With r2SCAN+SOC, we obtain for hexagonal Ba2Zn2SiSn (P-6m2) a volume of 29.4 Å³/atom. Calculations on tetragonal Hf2RhAu3 (P4mm) with r2SCAN meta-GGA yield a volume of 17.7 Å³/atom. With MACE-MPA-0 (machine-learned potential), we obtain for Ba2Y2O5 (C2/m) (-4.5% uniaxial strain along [100]) a volume of 17.6 Å³/atom. Calculations on tetragonal YCoRuP2 (I-4m2) with r2SCAN meta-GGA yield a volume of 14.5 Å³/atom. With r2SCAN meta-GGA, we obtain for monoclinic La2Mo3O12 (C2/c) a volume of 15.2 Å³/atom. Experiment gives it a volume of 15.21 Å³/atom (diffraction). With r2SCAN meta-GGA, we obtain for monoclinic AgPtO2 (P2/m) a volume of 13.6 Å³/atom. Calculations on Li8CoO6 (P63cm) with r2SCAN+U yield a volume of 9.3 Å³/atom. With PET-OMat-S (machine-learned potential), we obtain for orthorhombic K2NaI2Br (Immm) a volume of 40.2 Å³/atom. With r2SCAN+rVV10, we obtain for rhombohedral Ca2RhGa (R3m) a volume of 28.1 Å³/atom. With r2SCAN meta-GGA, we obtain for orthorhombic NaHf4N5 (Immm) a volume of 11.7 Å³/atom. Calculations on B11 TiAg (P4/nmm) with PET-OMAD-S (machine-learned potential) yield a volume of 16.5 Å³/atom. When TiAg (P4/mmm) is measured, the volume is 17.17 Å³/atom (diffraction). With r2SCAN meta-GGA, we obtain for monoclinic Y5CuS4 (C2/m) a volume of 21.6 Å³/atom. With r2SCAN meta-GGA, we obtain for Cu3CoAl2O6 (C2/m) a volume of 9.8 Å³/atom. Calculations on orthorhombic PrNi3In6 (Pmmn) with r2SCAN meta-GGA yield a volume of 19.9 Å³/atom. With DFT (PBEsol), we obtain for Ti2Al5 (R-3m) a volume of 16.4 Å³/atom. Calculations on Ba3La2YTe6 (C2/m) with r2SCAN+rVV10 yield a volume of 36.7 Å³/atom.